Simulation summary

evGW0@r²SCAN predicts that a nanosheet of rhombohedral arsenic (1 monolayer) has a calculated smallest direct gap of 3.745 eV. In the lab, bulk As (Cmce) shows a band gap of 0.29 eV (quoted from a scanning tunnelling study).
LDA (VWN) predicts that LaH2I in R-3m (+4.5% shear strain between [11-20] and [1-100]) has a calculated smallest direct gap of 2.287 eV.
DFT-HSE06 gives Na1 Sc1 Te2 in R-3m a calculated smallest direct gap of 2.159 eV and a hole eff. mass (directional harmonic avg.) of 0.294 m₀.
DFT-HSE06 predicts that ordered AlP0.5As0.5 in P3m1 (-1.5% [0001] uniaxial strain) has a calculated smallest direct gap of 2.643 eV.
QSGW gives KBaP in F-43m (+2.4% biaxial strain in the (110) plane) a calculated smallest direct gap of 2.487 eV.
HSEsol predicts that As1 Be2 Ca1 P1 in I4mm (constrained to the SrBe2PAs lattice) has a calculated smallest direct gap of 1.442 eV.
DSH predicts that As1 B2 P1 in P-4m2 (-2.4% [100] uniaxial strain) has a calculated smallest direct gap of 1.778 eV.
DFT-PBEsol predicts that ordered Sc0.5In0.5N in R-3m ((0001) biaxial strain, ε = +0.75%) has a calculated smallest direct gap of 1.519 eV.
DFT-HSE06 gives KNaCdSe2 in I-4m2 a calculated smallest direct gap of 1.919 eV and a hole eff. mass (directional harmonic avg.) of 0.567 m₀.
DFT-HSE06 gives the (110) surface of In2GeTe in I-42d (6.8 Å film) a calculated smallest direct gap of 1.019 eV.
TPSSh gives Bi2 Cu1 Li1 Sr2 in P-6m2 a calculated smallest direct gap of 0.279 eV.
r²SCAN+rVV10 predicts that Mg1 Te2 Zr1 in P63/mmc has a calculated smallest direct gap of 0.635 eV.
DFT-r2SCAN predicts that Ba2 Bi1 O6 Sc1 in R-3 (remark: doubtful) has a calculated smallest direct gap of 2.423 eV.
HSE12 predicts that the (010) surface of CaPb2Te3 in Immm (16.0 Å film) has a calculated smallest direct gap of 2.065 eV.
DFT-HSE06 predicts that Ba1 Ge1 K2 S1 Se3 in P1 (constrained to the BaAg2GeSSe3 lattice) has a calculated smallest direct gap of 2.495 eV and a hole eff. mass (directional harmonic avg.) of 0.951 m₀.
RS-DDH gives F6 Ga1 Rb1 Sn1 in P1 (constrained to the RbSnAlF6 lattice) a calculated smallest direct gap of 7.785 eV.
HSE12 gives Cd5 Mg1 Te7 Zn1 in Cm (under 2 GPa pressure) a calculated smallest direct gap of 2.238 eV.
DD-r²SCANH gives ordered Ba0.5Sr0.5HfO3 in R3 (under 10 GPa pressure) a calculated smallest direct gap of 7.487 eV.
DFT-HSE06 gives Al2 S1 Si1 in I-42d a calculated smallest direct gap of 2.171 eV.
DFT (LDA) gives lanthanum zirconate in Fd-3m ((001) biaxial strain, ε = -2%) a calculated smallest direct gap of 3.870 eV.
LAK gives In1 O7 Sc1 Si2 in Imma ((001) biaxial strain, ε = -3%) a calculated smallest direct gap of 4.395 eV.
evGW0@r²SCAN gives K1 La1 O6 Zr2 in Imm2 a calculated smallest direct gap of 5.891 eV.
HSE06+D3 predicts that F1 P1 S3 in Pc ((100) biaxial strain, ε = +3.6%) has a calculated smallest direct gap of 3.469 eV and a hole eff. mass (directional harmonic avg.) of 1.448 m₀.
HSE06+D3 gives Pt1 Se6 Sn1 Zr1 in P3m1 a calculated smallest direct gap of 1.440 eV.
SCAN0 gives Bi1 Li2 Sb1 Se4 in P2/m a calculated smallest direct gap of 2.011 eV.
r²SCAN+SOC predicts that Na2AcLaSe4 in P2/m (on the lattice of Na2AcYSe4) has a calculated smallest direct gap of 2.396 eV.
DD-RSH-CAM gives F6 Ni1 Sr1 in R-3 (constrained to the CaNiF6 lattice) a calculated smallest direct gap of 8.103 eV.
DFT-HSE06 predicts that CdGaAsSe in R3m has a calculated smallest direct gap of 1.030 eV.
DFT-HSE06 gives MgSnP2O8 in C2/m (-1.5% biaxial strain in the (100) plane) a calculated smallest direct gap of 5.056 eV.
WC predicts that Ge1 S7 Sb4 in P-3m1 has a calculated smallest direct gap of 0.364 eV.
HSE06@PBE gives anatase hafnium oxide a calculated smallest direct gap of 6.559 eV. In the lab, HfO2 (monoclinic, P21/c) shows a smallest direct gap of 5.61 eV (powder, 300 K, diffuse reflectance).
DFT-PBEsol predicts that Pb4GeSe2Te3 in I4mm (on the lattice of Pb4SnSe2Te3) has a calculated smallest direct gap of 0.624 eV.